With r2SCAN, we obtain for tetragonal MoNb2B2 (No. 127) a volume per atom of 12.2 Å3/atom.
With r2SCAN, we obtain for cubic ordered BaMg0.5Zn0.5 (No. 225) a volume per atom of 38.0 Å3/atom.
Calculations on CsAlTe2 (C2/c) with SevenNet-l3i5 (machine-learned potential) yield a volume per atom of 44.1 Å3/atom.
Calculations on tetragonal Cu2BeBr4 (No. 121) with r2SCAN yield a volume per atom of 23.8 Å3/atom.
With SCAN+rVV10, we obtain for orthorhombic MgCa (No. 65) a volume per atom of 31.0 Å3/atom.
With r2SCAN+rVV10, we obtain for orthorhombic LiCsSiTe3 (No. 20) a volume per atom of 35.3 Å3/atom.
Calculations on HfWSi2C4 (P3m1) (P3m1 order with 40% unlike pairs) with PET-OMAD-S (machine-learned potential) yield a volume per atom of 12.3 Å3/atom.
With r2SCAN, we obtain for Hg2CdF6 (P42/mnm) a volume per atom of 16.2 Å3/atom.
With r2SCAN, we obtain for hexagonal Ir3BaSi2 (No. 191) a volume per atom of 17.5 Å3/atom.
Calculations on hexagonal SnTe2 (No. 186) (-2% isotropic strain within the (0001) plane) with LDA (remark: doubtful: it relaxed to a cell whose proportions differ from the given one's by over 8%) yield a volume per atom of 28.8 Å3/atom.
Calculations on orthorhombic ZrSi6 (No. 63) with r2SCAN yield a volume per atom of 18.7 Å3/atom.
Calculations on KMnC3N3 (Fm-3m) with PBEsol yield a volume per atom of 15.3 Å3/atom. As measured, KMnC3N3 (P21/c) has a volume of 16.45 Å³/atom (293 K, diffraction).
With HSEsol, we obtain for tetragonal Bi3O2S3 (No. 139) a volume per atom of 20.1 Å3/atom. In the lab, it shows a volume of 20.31 Å³/atom (diffraction).
With r2SCAN, we obtain for tetragonal Zr5Si2Sb (No. 140) a volume per atom of 20.2 Å3/atom.
With r2SCAN, we obtain for orthorhombic Sn3CuCa (No. 65) a volume per atom of 25.0 Å3/atom.
With r2SCAN, we obtain for rhombohedral HfPa2O7 (No. 166) a volume per atom of 12.7 Å3/atom.